IrSF in R3m, Se substituting for S, 1 in 16 by DFT (LDA) (remark: doubtful: it includes the strain energy of another functional's geometry) -> ΔE_sub 0.58 eV
ZrTi₂Ni₂Pd₂As₄ in Pm, monoclinic, valence-band holes by r2SCAN+SOC (remark: The undoped crystal's own electrons and holes change the coefficient by 10 μV/K or more up to 10²⁰ per cm³ at 300 K, up to 10²¹ at 600 K and up to 10²¹ at 900 K, and the second set's often at heavier doping and lower temperature too. Those values, of which some even have their sign reversed, hang on the overlap, and on giving electrons and holes the same relaxation time. r2SCAN can close a real gap) -> Seebeck coefficient at 600 K and a carrier concentration of 1e+18 cm⁻³ -8 μV K⁻¹, Seebeck coefficient at 600 K and a carrier concentration of 1e+19 cm⁻³ -8 μV K⁻¹, Seebeck coefficient at 600 K and a carrier concentration of 1e+20 cm⁻³ -1 μV K⁻¹, Seebeck coefficient at 600 K and a carrier concentration of 1e+21 cm⁻³ 39 μV K⁻¹
NiMn4O8 in C2/m by r2SCAN+U -> bulk elastic modulus 99 GPa
YAuSi in P6₃mc, hexagonal by HSEsol (remark: without LO-TO splitting) -> highest Γ-point phonon frequency 315 cm-1
Ca3SiO in Imma, O on Si's site by r2SCAN with HSE06 band edges (remark: further charges may be stable) -> N_unpaired (q = +1) 1, N_unpaired (q = 0) 0.00
SrIn2O4 in Pnma by r2SCAN+D3 -> cell parameter a 9.813 angstrom, unit-cell parameter b 3.267 angstrom, cell parameter along the c axis 11.496 angstrom; vs observed: a = 9.809, b = 3.265, c = 11.449 Å (diffraction, on the paper's own axes)
GeSiC₂ in P4̄m2, tetragonal, P = 4 GPa by DFT-r2SCAN -> lowest optical phonon frequency at Γ (imaginary shown as negative) 298.6 cm-1, isotropic average of the lattice thermal conductivity tensor at 300 K 253.1 W/mK, phonon thermal conductivity perpendicular to the c-axis at 300 K 274.1 W/mK, κph ∥ c at 300 K 211.0 W/mK, average lattice thermal conductivity of the isotopically pure crystal at 300 K 400.0 W/mK
HfO₂ in Pca2₁, orthorhombic, Y–vacancy pair moving on the Hf sublattice, polar orthorhombic, q=-5 by DFT-r2SCAN (remark: The r2SCAN search in the smaller supercell gave a path whose top lies 0.7 eV above this path's highest saddle in that same cell; The guest and the vacancy have formal charges of one sign, so they may repel, and be kept together only by the definition) -> [0 0 1] migration barrier 2.36 eV, highest solute-jump saddle-point energy Esp 2.24 eV, diffusion barrier in the (0 1 0) plane (upper limit) 2.90 eV, upper bound on the 3D migration barrier 4.23 eV
(1 0 1) Y₆Pt₂C surface in C2/m, monoclinic by DFT-r2SCAN (remark: perhaps lowered by a distortion) -> surface energy per unit area 0.98 J/m2
MnPd₆Zn₅ in Cmmm, orthorhombic by DFT-r2SCAN -> bulk elastic modulus 156 GPa
HfSn₂ in Cmcm, orthorhombic by DFT-r2SCAN -> L* 79, CIELAB a* 0.00, CIELAB b* (+ yellow, − blue) 0.00, C* value in CIELAB color space 0.00
Cu₂In₂SeS₃ in C2, monoclinic, valence-band holes by HSE06+SOC -> highest power factor normalised by the relaxation time at 300 K 16 ×10¹⁰ W/(m K² s), highest power factor normalised by the relaxation time at 600 K 45 ×10¹⁰ W/(m K² s), highest power factor normalised by the relaxation time at 900 K 72 ×10¹⁰ W/(m K² s)